We ran DFT-r2SCAN on WFe4Ni15 in #123 and found that its energy above hull is 26 meV/atom, its cohesive energy is 4.91 eV/atom, its states at Fermi level is 0.59 per eV per atom, its unenhanced Sommerfeld coefficient is 27.6 mJ/(mol K²), its density is 9.70 g/cm³ and its formation energy with spin-orbit coupling is -0.090 eV/atom.

We ran DFT-r2SCAN on NdP5 in #11 and found that its vibrational entropy (50 K) is 13.2 J/(mol K), its vibrational entropy (100 K) is 44.4 J/(mol K), its vibrational entropy (200 K) is 105.0 J/(mol K), its vibrational entropy (298 K) is 152.4 J/(mol K), its vibrational entropy (600 K) is 247.8 J/(mol K) and its vibrational entropy (1000 K) is 322.2 J/(mol K).

We ran r2SCAN+rVV10, harmonic on ScInTe3 in #156 and found that its zero-point energy by r2SCAN is 22.2 meV per atom and its vibrational entropy at 298 K by r2SCAN is 216.5 J/(mol K).

When LaScGa3 in Cmcm is calculated with DFT-r2SCAN, the energy above hull is 39 meV/atom, the cohesive energy is 4.02 eV/atom, the states at Fermi level is 0.39 per eV per atom, the unenhanced Sommerfeld coefficient is 4.55 mJ/(mol K²) and the density is 5.82 g/cm³.

We ran DFT-r2SCAN on Ti5CoNi4 in P4/mmm and found that its energy above hull is 55 meV/atom, its cohesive energy is 5.02 eV/atom, its states at Fermi level is 0.87 per eV per atom, its unenhanced Sommerfeld coefficient is 20.6 mJ/(mol K²) and its density is 6.59 g/cm³.

We ran DFT-r2SCAN on Cu2InAlSe4 in I-4 and found that its isochoric heat capacity (50 K) is 70.4 J/(mol K), its isochoric heat capacity (100 K) is 131.2 J/(mol K), its isochoric heat capacity (200 K) is 175.2 J/(mol K), its isochoric heat capacity (298 K) is 187.2 J/(mol K), its isochoric heat capacity (600 K) is 196.0 J/(mol K) and its isochoric heat capacity (1000 K) is 198.4 J/(mol K).

When CaLa4S5 in #87 is calculated with r2SCAN+rVV10, the energy above hull is 30 meV/atom, the cohesive energy is 5.89 eV/atom, the states at Fermi level is 0.44 per eV per atom, the unenhanced Sommerfeld coefficient is 10.3 mJ/(mol K²) and the density is 5.06 g/cm³.

When SrYAuTe3 in #11 is calculated with r2SCAN+rVV10, the vibrational entropy (50 K) is 66.6 J/(mol K), the vibrational entropy (100 K) is 140.4 J/(mol K), the vibrational entropy (200 K) is 234.0 J/(mol K), the vibrational entropy (298 K) is 292.2 J/(mol K), the vibrational entropy (600 K) is 395.4 J/(mol K) and the vibrational entropy (1000 K) is 471.6 J/(mol K).

When SrBi2NiSe5 in P21/m is calculated with PET-OMat, harmonic, on a structure that the potential relaxed and DFT didn't, the ratio of the lowest phonon gap's upper edge to its lower (1 if there is no gap) by a learned potential is 1, the zero-point energy by a learned potential is 20.7 meV per atom and the vibrational entropy at 298 K by a learned potential is 397.8 J/(mol K).

When Ti3Nb3Ir2 in R32 is calculated with PBEsol+DMFT, the electronic heat capacity coefficient γ is 13.216 mJ/(mol K²).

Experiment gives NaFe4Sb12 (Im-3) a Sommerfeld coefficient of 145 mJ/(mol K²) (below 14 K, from the heat capacity, on a polycrystal). When NaFe4Sb12 in #146 is calculated with PBEsol+DMFT at 600 K with a fixed double counting, the magnetic ions' share of the states at the poorer edge of the gap by DMFT, taken as 0 if there is no gap or a wide band sets it is 0.00 % and the electronic heat capacity coefficient by DMFT is 117 mJ/(mol K²).

When MgGa2S4 in R-3m is calculated with r2SCAN+rVV10, the isochoric heat capacity (50 K) is 32.2 J/(mol K), the isochoric heat capacity (100 K) is 80.5 J/(mol K), the isochoric heat capacity (200 K) is 135.1 J/(mol K), the isochoric heat capacity (298 K) is 154.0 J/(mol K), the isochoric heat capacity (600 K) is 169.4 J/(mol K) and the isochoric heat capacity (1000 K) is 172.9 J/(mol K).

When Sc6Mg5Al in #65 is calculated with DFT-r2SCAN, the energy above hull is 1 meV/atom, the cohesive energy is 3.15 eV/atom, the states at Fermi level is 1.00 per eV per atom, the unenhanced Sommerfeld coefficient is 28.2 mJ/(mol K²) and the density is 2.58 g/cm³.

When Ru4IrRhCo8 in #6 is calculated with PBEsol+DMFT, the electronic heat capacity coefficient γ is 109.65 mJ/(mol K²).

We ran DFT-r2SCAN on CdHf3N4 in #221 and found that its lowest optical phonon at the zone centre (negative if imaginary) is 117.2 cm⁻¹, its mean linear thermal expansion coefficient at 300 K is 7.131 10⁻⁶/K, its mean Grüneisen parameter at 300 K is 1.957, its heat capacity at constant pressure at 300 K is 163.76 J/(mol K) and its entropy at 298.15 K is 184.96 J/(mol K).

When SrNi3Sb3 in #167 (element: Sr) is calculated with a learned potential, harmonic, on a structure that the potential relaxed and DFT didn't, the ratio of the lowest phonon gap's upper edge to its lower (1 if there is no gap) by a learned potential is 1.19, the zero-point energy by a learned potential is 25.3 meV per atom, the vibrational entropy at 298 K by a learned potential is 277.2 J/(mol K), the mean frequency of Sr's vibrations by a learned potential is 101 cm⁻¹ and the root-mean-square displacement of Sr along one axis at 298 K by a learned potential is 0.121 Å.

When ScAgZnIn in #216 is calculated with DFT-r2SCAN, the energy above hull is 53 meV/atom, the cohesive energy is 3.00 eV/atom, the states at Fermi level is 0.31 per eV per atom, the unenhanced Sommerfeld coefficient is 2.96 mJ/(mol K²) and the density is 7.46 g/cm³.

We ran DFT-r2SCAN on Fe3PdPt2 in Imma and found that its energy above hull is 5 meV/atom, its cohesive energy is 5.18 eV/atom, its states at Fermi level is 0.63 per eV per atom, its unenhanced Sommerfeld coefficient is 8.82 mJ/(mol K²), its density is 13.29 g/cm³ and its formation energy with spin-orbit coupling is -0.260 eV/atom.

We ran r2SCAN, harmonic on LaCuSi3 in #107 and found that its ratio of the lowest phonon gap's upper edge to its lower (1 if there is no gap) by r2SCAN is 1.06, its zero-point energy by r2SCAN is 36.4 meV per atom and its vibrational entropy at 298 K by r2SCAN is 154.0 J/(mol K).

We ran PBEsol+DMFT on TiZrIn in #107 (constrained to the ScZrIn lattice) and found that its electronic heat capacity coefficient γ is 6.414 mJ/(mol K²).

When ScNiPtCu in #47 is calculated with DFT-r2SCAN, the energy above hull is 12 meV/atom, the cohesive energy is 5.22 eV/atom, the states at Fermi level is 0.25 per eV per atom, the unenhanced Sommerfeld coefficient is 2.32 mJ/(mol K²), the density is 10.78 g/cm³ and the formation energy with spin-orbit coupling is -0.648 eV/atom.

We ran DFT-r2SCAN on Cr2Zn2Al7 in #12 and found that its energy above hull is 66 meV/atom, its cohesive energy is 3.27 eV/atom, its states at Fermi level is 0.36 per eV per atom, its unenhanced Sommerfeld coefficient is 9.5 mJ/(mol K²) and its density is 4.27 g/cm³.

Experiment gives KCoF3 (Pm-3m) a standard entropy of 39.4 cal/(mol K) (298.15 K, calorimetry). When perovskite potassium trifluorocobaltate(II) (KCoF3) in #221 is calculated with r2SCAN+U, the vibrational entropy (50 K) is 11.0 J/(mol K), the vibrational entropy (100 K) is 42.5 J/(mol K), the vibrational entropy (200 K) is 100.0 J/(mol K), the vibrational entropy (298 K) is 142.5 J/(mol K), the vibrational entropy (600 K) is 224.5 J/(mol K) and the vibrational entropy (1000 K) is 287.0 J/(mol K).

When CuTaO3 in #12 is calculated with DFT-r2SCAN, the isochoric heat capacity (50 K) is 23.0 J/(mol K), the isochoric heat capacity (100 K) is 48.5 J/(mol K), the isochoric heat capacity (200 K) is 79.5 J/(mol K), the isochoric heat capacity (298 K) is 96.5 J/(mol K), the isochoric heat capacity (600 K) is 115.5 J/(mol K) and the isochoric heat capacity (1000 K) is 121.0 J/(mol K).

When Ca3CoC4 in #12 is calculated with PBEsol+DMFT, the electronic heat capacity coefficient γ is 18.296 mJ/(mol K²).

We ran r2SCAN+rVV10 on amorphous 10.6BaO–42.3Bi2O3–47.1SiO2 (mol%) (remark: a learned potential made the glass) and found that its vibrational entropy at 300 K is 2.92 k_B per atom and its zero-point energy is 68.3 meV/atom.

We ran r2SCAN, harmonic, at constant volume on BaPbSi2O6 in #63 and found that its harmonic heat capacity at 298 K by r2SCAN is 177 J/(mol K).

When Ni2NbSb in #194 is calculated with DFT-r2SCAN, the energy above hull is 86 meV/atom, the cohesive energy is 4.82 eV/atom, the states at Fermi level is 0.24 per eV per atom, the unenhanced Sommerfeld coefficient is 2.24 mJ/(mol K²), the density is 9.25 g/cm³ and the formation energy with spin-orbit coupling is -0.249 eV/atom.

When ordered Mg0.2Cd0.8S in #82 is calculated with r2SCAN+rVV10, the vibrational entropy (50 K) is 11.2 J/(mol K), the vibrational entropy (100 K) is 26.2 J/(mol K), the vibrational entropy (200 K) is 50.6 J/(mol K), the vibrational entropy (298 K) is 68.0 J/(mol K), the vibrational entropy (600 K) is 101.4 J/(mol K) and the vibrational entropy (1000 K) is 126.4 J/(mol K).

When Sc6Ag5Zn in #65 is calculated with DFT-r2SCAN, the energy above hull is 2 meV/atom, the cohesive energy is 3.62 eV/atom, the states at Fermi level is 0.67 per eV per atom, the unenhanced Sommerfeld coefficient is 19.0 mJ/(mol K²) and the density is 6.14 g/cm³.

We ran DFT-r2SCAN on CaScSn in #62 and found that its energy above hull is 51 meV/atom, its cohesive energy is 3.79 eV/atom, its states at Fermi level is 0.55 per eV per atom, its unenhanced Sommerfeld coefficient is 3.87 mJ/(mol K²), its density is 3.99 g/cm³ and its formation energy with spin-orbit coupling is -0.669 eV/atom.

We ran DFT-r2SCAN on SrCa2Pd in Cmcm and found that its energy above hull is 21 meV/atom, its cohesive energy is 2.91 eV/atom, its states at Fermi level is 0.50 per eV per atom, its unenhanced Sommerfeld coefficient is 4.72 mJ/(mol K²) and its density is 3.35 g/cm³.